{"compound": "rock-salt YSe", "method": "PET-OMat-S (machine-learned potential)", "average volume per atom [A^3/atom]": 24, "observed": "volume = 23.19 Å³/atom (diffraction)"}
{"compound": "ScRuSi", "space_group": "P-62m", "method": "r2SCAN+rVV10", "average volume per atom [A^3/atom]": 15}
{"compound": "KMgN", "space_group": "Cmce", "method": "DFT-r2SCAN", "average volume per atom [A^3/atom]": 20}
{"compound": "CrSeBr", "space_group": "I41md", "method": "DFT-r2SCAN", "average volume per atom [A^3/atom]": 24}
{"compound": "KCO2(NO3)", "space_group": "Cm", "method": "DFT-r2SCAN", "average volume per atom [A^3/atom]": 16}
{"compound": "rock-salt CaS", "space_group": "Fm-3m", "method": "DFT-r2SCAN", "average volume per atom [A^3/atom]": 23, "observed": "volume = 23.03 Å³/atom (diffraction)"}
{"compound": "Hf2Ge", "space_group": "I4/mcm", "method": "DFT-PBEsol", "average volume per atom [A^3/atom]": 19}
{"compound": "NaCl", "method": "DFT-PBE", "average volume per atom [A^3/atom]": 23, "observed": "volume = 22.43 Å³/atom (298 K, diffraction)"}
{"compound": "NiGa2", "space_group": "Fm-3m", "method": "DFT-r2SCAN", "average volume per atom [A^3/atom]": 15}
{"compound": "Rb3LuGe3O9", "space_group": "C2", "method": "DFT-r2SCAN", "average volume per atom [A^3/atom]": 18}
{"compound": "LiPt3Cd2", "space_group": "P4/mmm", "method": "DFT-PBEsol", "average volume per atom [A^3/atom]": 15}
{"compound": "tetragonal Pt2Si", "system": "-1% biaxial strain in the (001) plane", "method": "DFT (LDA)", "average volume per atom [A^3/atom]": 15, "observed": "unstrained Pt2Si (I4/mmm): volume = 15.49 Å³/atom (diffraction)"}
{"compound": "Ba2AuSb2Cl", "space_group": "Pm", "method": "r2SCAN+rVV10", "average volume per atom [A^3/atom]": 32}
{"compound": "SrSnGe", "space_group": "P-6m2", "method": "DFT-PBEsol", "average volume per atom [A^3/atom]": 29}
{"compound": "K2RhGaH6", "space_group": "Fm-3m", "method": "DFT-HSE06", "average volume per atom [A^3/atom]": 13}
{"compound": "AgInTe2 chalcopyrite", "method": "DFT-PBE", "average volume per atom [A^3/atom]": 36, "observed": "volume = 33.02 Å³/atom (diffraction)"}
{"compound": "LiBeSb", "space_group": "F-43m", "method": "DFT-HSE06", "average volume per atom [A^3/atom]": 17, "observed": "LiBeSb (P63mc): volume = 16.78 Å³/atom (diffraction)"}
{"compound": "LaLuSb2", "space_group": "R-3m", "method": "r2SCAN+rVV10", "average volume per atom [A^3/atom]": 31}
{"compound": "KTP-type KGeO(PO4)", "method": "DFT-r2SCAN", "average volume per atom [A^3/atom]": 13, "observed": "volume = 12.42 Å³/atom (diffraction)"}
{"compound": "Nb2Si", "space_group": "P-3m1", "method": "DFT-PBE", "average volume per atom [A^3/atom]": 18}
{"compound": "ReIrB4", "space_group": "P-6m2", "method": "DFT-r2SCAN", "average volume per atom [A^3/atom]": 9}
{"compound": "B1 TiC", "system": "at 3 GPa", "method": "DFT (LDA)", "average volume per atom [A^3/atom]": 10, "observed": "TiC (Fm-3m) at ambient pressure: volume = 10.13 Å³/atom (diffraction)"}
{"compound": "PtGa6Si2O9", "space_group": "Fm-3m", "method": "DFT-r2SCAN", "average volume per atom [A^3/atom]": 12}
{"compound": "defect chalcopyrite CdGa2Se4", "space_group": "I-4", "method": "PET-OMAD-S+D3(BJ) (machine-learned potential)", "average volume per atom [A^3/atom]": 24, "observed": "volume = 25.28 Å³/atom (diffraction)"}